Measured properties

H9C6N2Cl (P212121, Z = 4, 100 K, diffraction) by measurement -> unit-cell volume 719.2 Å³, or 9.99 Å³ per atom
Ca (β, hcp, P63/mmc, 2 atoms per cell, 573 K) by measurement -> unit-cell volume 86.57 Å³, or 43.29 Å³ per atom
TmNi4Au (MgSnCu4 type, F-43m, Z = 4, X-ray diffraction) by measurement -> unit-cell volume 340.4 Å³, or 14.18 Å³ per atom
TaC (B1 (NaCl type), Fm-3m, Z = 4) by measurement -> unit-cell volume 88.3 Å³, or 11.04 Å³ per atom
Ba3As2O8 (R-3m, hexagonal axes, Z = 3, diffraction) by measurement -> unit-cell volume 609.6 Å³, or 15.63 Å³ per atom
PaO (cubic, Fm-3m, 8 atoms per cell) by measurement -> unit-cell volume 122.1 Å³, or 15.26 Å³ per atom
CrCuS2 (R3m, hexagonal axes, Z = 3, 4 K, diffraction) by measurement -> unit-cell volume 194.4 Å³, or 16.20 Å³ per atom
NbB2 (AlB2-type hexagonal, P6/mmm, 3 atoms per cell, powder XRD) by measurement -> unit-cell volume 27.4 Å³, or 9.13 Å³ per atom
C19H16N2OS (P1, Z = 1, 100 K, diffraction) by measurement -> unit-cell volume 388.8 Å³, or 9.97 Å³ per atom
KBrO4 (Pnma, Z = 4, diffraction) by measurement -> unit-cell volume 395.9 Å³, or 16.50 Å³ per atom
YSiNO2 (Cmcm, Z = 12, diffraction) by measurement -> unit-cell volume 777 Å³, or 12.95 Å³ per atom
CrBe12 (ThMn12 type, I4/mmm, Z = 2) by measurement -> unit-cell volume 218.5 Å³, or 8.41 Å³ per atom
SrB6 (CaB6 type, Pm-3m, 7 atoms per cell, 300 K, X-ray diffraction) by measurement -> unit-cell volume 73.99 Å³, or 10.57 Å³ per atom
AlSCl3O2 (P-1, 14 atoms per cell, 168 K, diffraction) by measurement -> unit-cell volume 316.1 Å³, or 22.58 Å³ per atom
CuZnAs (cubic, F-43m, 12 atoms per cell) by measurement -> unit-cell volume 202.5 Å³, or 16.87 Å³ per atom
AgCu2PS4 (Pmn21, Z = 2, single crystal, 293 K, single-crystal X-ray diffraction) by measurement -> unit-cell volume 296.6 Å³, or 18.54 Å³ per atom